{"compound": "Na3WO4Cl", "space_group": "P4/nmm, no. 129", "method": "vdW-DF2", "energy of formation [eV per atom]": -2.4}
{"compound": "ScAlO3", "space_group": "Pm-3m, no. 221", "method": "MS2", "remark": "doubtful: it includes the strain energy of another functional's geometry", "energy of formation [eV per atom]": -2.9}
{"compound": "Na3SrFe2(PO4)3", "space_group": "C2/c, no. 15", "method": "r2SCAN+U", "energy of formation [eV per atom]": -2.5}
{"compound": "Pb2HfO4", "space_group": "I4/mmm, no. 139", "method": "SevenNet-0 (machine-learned potential)", "energy of formation [eV per atom]": -2.1}
{"compound": "Pb4CdSnSe6", "space_group": "P-3m1, no. 164", "method": "LAK", "remark": "doubtful: it includes the strain energy of another functional's geometry", "energy of formation [eV per atom]": -0.6}
{"compound": "SrCa3Ag6In2", "space_group": "R3m, no. 160", "method": "optB88-vdW", "energy of formation [eV per atom]": -0.4}
{"compound": "YMgHf2N4", "space_group": "Imma", "method": "r2SCAN meta-GGA", "energy of formation [eV per atom]": -1.8}
{"compound": "FeReAu2Ga4", "space_group": "P2/m, no. 10", "system": "2 + 2 superlattice", "method": "GGA-PBEsol", "energy of formation [eV per atom]": 0.0}
{"compound": "Zr4IrGa", "space_group": "I422, no. 97", "method": "r2SCAN+SOC", "energy of formation [eV per atom]": -0.6}
{"compound": "Cr2WRh9", "space_group": "P-3m1, no. 164", "method": "r2SCAN meta-GGA", "energy of formation [eV per atom]": -0.2}
{"compound": "NaCa2AgBr6", "space_group": "R3, no. 146", "method": "DFT-LDA", "energy of formation [eV per atom]": -1.9}
{"compound": "MgHgZn3S5", "space_group": "R3m", "method": "optB88-vdW", "energy of formation [eV per atom]": -0.9}
{"compound": "K2BaThO4", "space_group": "P2/m", "method": "r2SCAN meta-GGA", "energy of formation [eV per atom]": -2.8}
{"compound": "Ca3HfPd4", "space_group": "P4/mmm, no. 123", "method": "r2SCAN meta-GGA", "energy of formation [eV per atom]": -0.7}
{"compound": "Rb2PdBr4Cl2", "space_group": "I4/mmm, no. 139", "method": "r2SCAN+rVV10", "energy of formation [eV per atom]": -1.3}
{"compound": "D023 HfAl3", "method": "B3LYP", "energy of formation [eV per atom]": -0.5, "observed": "formation enthalpy -148 kJ/mol (at 300 K, by direct drop calorimetry)"}